r²SCAN predicts that Al3InAs2SbP (space group Pm) has an atomic volume of 25.1 Å³ per atom.

r2SCAN+U+rVV10 predicts that Fe3IBr7 (space group P1) has an atomic volume of 27.9 Å³ per atom.

EAM (force field) gives Au3CuNi5 (space group Imm2) an atomic volume of 13.1 Å³ per atom.

MS-PBEl gives ThCa2S4 (space group Cmmm) (uniaxially strained by -1.5% along [001]) an atomic volume of 28.2 Å³ per atom.

r²SCAN predicts that Co2MoNb2Ta (space group Fmm2) has an atomic volume of 15.0 Å³ per atom.

GGA-PBEsol gives MoNb7 (space group P4/mmm) ((110) biaxial strain, ε = +0.75%) an atomic volume of 17.3 Å³ per atom.

r²SCAN predicts that CsPO2S (space group P21/c) has an atomic volume of 24.2 Å³ per atom. In the lab, it shows a volume of 23.69 Å³/atom (diffraction).

mBEEF predicts that Ni2PtSi4 (space group R-3m) has an atomic volume of 13.3 Å³ per atom.

r²SCAN gives La2FePdSi4 (space group Amm2) an atomic volume of 19.1 Å³ per atom.

HSEsol predicts that CaWO4 (space group I41/a) has an atomic volume of 12.6 Å³ per atom. When it is measured, the volume is 13.04 Å³/atom (298 K, diffraction).

r2SCAN+rVV10 gives SiAs2Se5 (space group P-1) an atomic volume of 27.1 Å³ per atom.

r2SCAN+rVV10 gives InHgBF4 (space group C2/m) an atomic volume of 16.5 Å³ per atom.

rVV10 gives BaSe2O5 (space group C2/c) an atomic volume of 16.6 Å³ per atom.

r²SCAN predicts that Hg2CdMgTe4 (space group P-42m) has an atomic volume of 35.0 Å³ per atom.

HSE gives Mg2BeCd3Se6 (space group P3m1) an atomic volume of 26.1 Å³ per atom.

r²SCAN predicts that RhMgCa (space group Imma) has an atomic volume of 20.7 Å³ per atom.

r²SCAN predicts that MgZr3NiIr2Al2 (space group Amm2) has an atomic volume of 17.2 Å³ per atom.

r²SCAN predicts that MnRu2Ga (space group R-3m) (+0.75% biaxial strain in the (10-10) plane) has an atomic volume of 13.4 Å³ per atom.

LDA gives Sn2LaBaO6 (space group Fm-3m) an atomic volume of 13.9 Å³ per atom.

vdW-DF-cx gives C7H12Cl6N6O6 (space group C2) an atomic volume of 11.2 Å³ per atom. When C7H12Cl6N6O6 (C2) is measured, the volume is 12.30 Å³/atom (295 K, diffraction).

r²SCAN gives SrIrO4 (space group C2/c) an atomic volume of 15.1 Å³ per atom.

r²SCAN predicts that zinc-blende mercury(II) selenide (space group F-43m) has an atomic volume of 29.7 Å³ per atom. As measured, HgSe (F-43m) has a volume of 28.07 Å³/atom (diffraction).

r²SCAN gives Hf2LaLiN4 (space group Cmcm) an atomic volume of 12.3 Å³ per atom.

LDA gives manganese ditelluride (space group P-3m1) (remark: doubtful) an atomic volume of 22.4 Å³ per atom. In experiments on MnTe2 (Pa-3), the volume is 27.89 Å³/atom (diffraction).